Calculated properties

Within r2SCAN+rVV10, Ba3MnN3 (space group P6_3/m) is found to have a mean atomic volume of 22 Å³ per atom.
MoZn3 (space group Pm-3m) was studied in r2SCAN meta-GGA, where its density ρ equals 8.65 g/cm^3, its cohesion energy equals 2.58 eV atom⁻¹ and its total DOS at the Fermi energy equals 0.22 per eV per atom.
SrNiO2 (space group Cmcm) was studied in r2SCAN+U+rVV10, where its mean atomic volume equals 14 Å³ per atom. Measurements on it find a volume of 14.34 Å³/atom (diffraction).
ZrO2 (space group P42/nmc) (-3.6% biaxial strain in the (110) plane) was studied in DFT (PBE), where its static relative permittivity equals 42. As measured, unstrained ZrO2 (tetragonal, P42/nmc) has a static permittivity of 26 (ceramic, 298 K, at 100 kHz).